First-principles data

Compound; Space group; Case; Method; Remark; Result; experiment
Mg2ScWO6; P1; -; r²SCAN+U; -; "n-type DOS effective mass 12 m0; effective density of states at the conduction band edge at 300 K 1e+21 per cm³; ΔE to next CB (same spin) 0.08 eV; effective mass of holes 7.9 m0; valence-band density-of-states effective mass 8.9 m0; 300 K effective density of valence-band states N_V 6.7e+20 per cm³"; -
a-Ge25Te30Se45 (at.%); -; -; r2SCAN; a learned potential made the glass; static dielectric constant 11.915; -
NaLuSe2O8; C2/m; -; r2SCAN; -; "m_h* along b 2.1 m0; effective mass of holes at 10° to the ab-plane normal 19 m0"; -
Re2Al; I4/mmm; -; r2SCAN; -; E_f -0.31 eV/atom; -
Ga2Ni13; P-1; -; r2SCAN; -; "Ni 3d PDOS per atom integrated over occupied states 8.8; normalized first moment of the occupied Ni 3d projected density of states about E_F -2.19 eV; Ga 4s PDOS per atom integrated over occupied states 1.2; normalized first moment of the occupied Ga 4s projected density of states about E_F -7.92 eV; Ga 4p PDOS per atom integrated over occupied states 2.7; normalized first moment of the occupied Ga 4p projected density of states about E_F -4.55 eV"; -
YLiKF5; P21/c; hole-type charge carriers; HSE06 + spin-orbit coupling; The holes are so heavy that they may hop rather than move in bands, which the calculation assumes; "max. power factor/τ (T = 300 K) 12 ×10¹⁰ W/(m K² s); max. power factor/τ (T = 600 K) 11 ×10¹⁰ W/(m K² s); max. power factor/τ (T = 900 K) 9.4 ×10¹⁰ W/(m K² s)"; -
Y2LaO4; Cmcm; under biaxial strain of -0.75% in the (001) plane; r2SCAN; doubtful: the average over energy may be far from the value at the Fermi level itself, and can even change the other way; density of electronic states g(E) within roughly 0.4 eV on either side of the Fermi level 0.206 states/eV per atom; -
Nb3Mo3RuCu; Pmm2; -; PBEsol; -; lowest optical phonon frequency at Γ (imaginary shown as negative) 83.62 cm⁻¹; -
Ga3AlCr; R-3m; -; r2SCAN; -; "mass per unit volume 5.418 g/cm^3; average distance from each atom to its closest neighbor 2.428 Å; a-axis length 7.909 Å; c lattice constant 4.891 Å; average distance from Ga to its 2 nearest neighbors 2.424 Å; average distance from Al to its 2 nearest neighbors 2.446 Å"; -
Mo7Nb; P4/mmm; -; r2SCAN; -; B_0 260 GPa; -
GaCo2Ir2Cr2Si; P-4m2; -; PBEsol+DMFT; -; "maximum dynamically screened moment of a d shell in the paramagnetic state 3.096 μ_B; largest instantaneous d-shell magnetic moment 3.409 μ_B"; -
NiBiSbO6; P42nm; -; r²SCAN+U; may be too low, without LO-TO splitting; maximum phonon frequency 743 cm⁻¹; -
WNi9Sn2; P4/mmm; -; r2SCAN; -; "W 5d PDOS per atom integrated over occupied states 5.0; normalized first moment of the occupied W 5d projected density of states about E_F -4.16 eV; Ni 3d PDOS per atom integrated over occupied states 8.9; normalized first moment of the occupied Ni 3d projected density of states about E_F -2.33 eV; Sn 5s PDOS per atom integrated over occupied states 1.4; normalized first moment of the occupied Sn 5s projected density of states about E_F -8.94 eV"; -
RhSrO4; C2/c; -; r2SCAN; -; V/N 14.9 Å^3/atom; -
scheelite-type MoPbO4; -; -; AM05; -; V/N 14.7 Å^3/atom; volume 14.88 Å³/atom (diffraction)
Sr5Nb4O15; P-3c1; -; HSE06; -; "cutoff MFP giving half of the total lattice thermal conductivity at 300 K by the BTE with the HSE06 hybrid functional 10.2 nm; average isotopically pure lattice thermal conductivity at 300 K (BTE, HSE06) 2.04 W/(m·K); 4-phonon scattering normalised by total scattering for heat-transporting modes at 300 K (phonon Boltzmann equation, HSE06 hybrid DFT) 9.4 %"; -
ScPd9Zn2; P4/mmm; -; r2SCAN; -; "interband imaginary permittivity ε″ at 0.5 eV 104; interband imaginary permittivity ε″ at 0.75 eV 46; interband imaginary permittivity ε″ at 1 eV 26; interband imaginary permittivity ε″ at 1.25 eV 20; interband imaginary permittivity ε″ at 1.5 eV 18; interband imaginary permittivity ε″ at 2 eV 22"; -
MgSnO3; R3c; at 300 K; r2SCAN; -; "median free path of the heat carriers 91 nm; median v_g of heat-carrying phonons 3.9 km/s; κ-weighted median phonon relaxation time 22 ps"; -
TaCrSr4O8; Cmmm; -; r²SCAN+U; -; "ratio of bulk modulus to shear modulus 1.69; longitudinal sound velocity v_L 6.35 km/s; sound velocity v_T (shear mode) 3.65 km/s; mean sound speed 4.05 km/s; Debye temperature θ_D 502 K; minimum lattice thermal conductivity κ_min 1.3 W/(m·K)"; -
MnRbCs2O4; Imm2; -; r²SCAN+U; -; "elastic shear modulus 12.1 GPa; Young's modulus of elasticity 31.3 GPa; Poisson's ratio 0.29; mass per unit volume 4.29 g/cm^3; hydrostatic bulk modulus 24.7 GPa; universal elastic anisotropy (A_U) 0.60"; -
AgH4WNS4; I-4; -; LDA; -; average electron effective mass 2.18 m0; -
Sn2Se3; R-3c; -; r²SCAN+rVV10; -; "Sn 5s partial density of states at the Fermi level per eV per Sn atom 0.34; Sn 5p partial density of states at the Fermi level per eV per Sn atom 0.097; Se 4p partial density of states at the Fermi level per eV per Se atom 0.59"; -
Ba4SSe3; R-3m; (11-20) surface, 6.9 Å film; HSE06; -; computed smallest valence-to-conduction band gap at the same k-point 1.918 eV; -
NpP2O7; Pa-3; -; r2SCAN; -; saturation magnetization 0.20 T; -